First-principles data

AgCuAl2O4 in P-6m2, O-site N (N_O), site 2g at 0 0 0.18, in the growth that favours it most / r2SCAN with HSE06 band edges (remark: further charges may be stable) / energy of formation for net charge -1 with the electron chemical potential at the VBM: 5.14 eV
TaH6C2O2Br3 in P-1 / r2SCAN+rVV10 / number of electrons in occupied 5d states per Ta atom: 2.7 / occupied Ta 5d band center relative to the valence band maximum: -3.47 eV / number of electrons in occupied 1s states per H atom: 0.7 / occupied H 1s band center relative to the valence band maximum: -5.54 eV / number of electrons in occupied 2p states per C atom: 3.0 / occupied C 2p band center relative to the valence band maximum: -5.00 eV
Sc6Ni16Ga7 in Fm-3m / r²SCAN / CIELAB lightness: 80 / colour parameter a*: 1 / CIE b*: 7 / CIELAB chroma C*: 7
Hf3Pt2PdAl3 in P-62m / r²SCAN / near-Fermi-level density of states (DOS, window half-width ≈ 0.2 eV): 0.259 states/eV per atom
CsAc3SbAsTe2 in P2/m / HSE / calculated min. direct gap: 0.98 eV / calculated SOC-corrected band gap: 0.72 eV
amorphous O0.6Ga0.4, interstitial Cu (Cu_i) / HSE (remark: this method missed its lab check; a learned potential made the glass; only 3 of 6 sites gave a value) / standard deviation of the vertical +3 → +2 trap level above the valence band edge, taken over sites: 0.17 eV
Mg3Mn3Se4Te2 in P3m1, +3% biaxial strain in the (0001) plane, other dimensions held / CHGNet 0.3.0+D3(BJ) (machine-learned potential) (remark: not the ground state) / minimum optical phonon frequency ω_min at the Γ point (imaginary modes negative): 10.42 cm⁻¹
AuZn (111) [Pm-3m] on a BaAgP (0001) [P6_3/mmc] substrate / r2SCAN+rVV10 (remark: this method failed a lab check: work of separation) / separation work: 0.993 J/m^2
Gd3Y13O24 in C2 / r2SCAN and HSE06 / strongest infrared line wavenumber: 355 cm⁻¹ / intensity of the strongest IR band: 4140 km/mol / ΣI_IR: 33546 km/mol / largest ω_LO among the polar modes: 626 cm⁻¹
TiTa2W in Immm / r2SCAN+SOC / near-Fermi-level density of states (DOS, window half-width ≈ 0.4 eV): 1.101 states/eV per atom
K3Pm2YSe6 in C2/m / r2SCAN+rVV10 shifted to the HSE06 gap / refractive index in the long-wavelength limit: 2.28 / electronic contribution to the dielectric constant: 5.21 / refractive index at 589 nm: 2.43 / long-wavelength birefringence: 0.130 / birefringence Δn at 589 nm: 0.181 / Abbe value: 10
CoSnF4 in Pna2_1 / r2SCAN+U+rVV10 / ΔH_f: -2.36 eV per atom
Ca2Ge in Pnma / HSE / calculated min. direct gap: 0.74 eV / calculated SOC-corrected band gap: 0.74 eV
LiCa3Ru2Ga6 in R3m / r²SCAN / crystal density: 5.675 g/cm^3 / mean NN distance: 2.743 Å / a-axis lattice constant: 5.476 Å / c-axis lattice parameter: 25.27 Å / mean Ca–neighbor distance (16 nearest neighbors): 3.193 Å / mean Li–neighbor distance (16 nearest neighbors): 3.168 Å
Rb3CaPb2F9 in P-3m1 / HSE / calculated band gap: 5.27 eV
Be2SnSiP4 in I-4, +3% biaxial strain in the (001) plane / r²SCAN / minimum optical phonon frequency ω_min at the Γ point (imaginary modes negative): 141.8 cm⁻¹ / average ε_∞: 9.354 / n_∞ (orientational average): 3.058
Au3In2Ga in Cmcm / r²SCAN / total magnetic moment per atom: 0.00 μB/atom
Al5Si in P-62m / r²SCAN / Al 3p partial density of states at the Fermi level per eV per Al atom: 0.24 / Si 3p partial density of states at the Fermi level per eV per Si atom: 0.34
LiCu2Si in Fm-3m / r²SCAN / volume per atom: 11.6 Å3/atom; vs observed: volume = 12.04 Å³/atom (diffraction)
Sc2MgRh4Al in P4/mmm / r²SCAN / C_abs/V of a small sphere in water (400–700 nm): 21 μm²/μm³ / C_abs/V of a small sphere in water (700–1350 nm): 4.9 μm²/μm³
Ru3O5(OH) in Pmn2_1 / r²SCAN / crystal density: 6.84 g/cm^3 / decomposition energy ΔE_d (compound minus competing phases): 36 meV per atom / cohesion energy: 4.93 eV per atom / DOS at E_F: 0.28 per eV per atom
amorphous As12Sb19Se31Te38 / r2SCAN+rVV10 (remark: a learned potential made the glass) / ε_∞: 14.7 / ε_s: 36.0
LiZn4As3 in R-3m / r²SCAN / electron effective mass: 0.23 m₀
ScZrIn in P63/mmc / r²SCAN / interband part of Im ε(ω) at a photon energy of 3 eV: 13 / interband part of Im ε(ω) at a photon energy of 5 eV: 5.7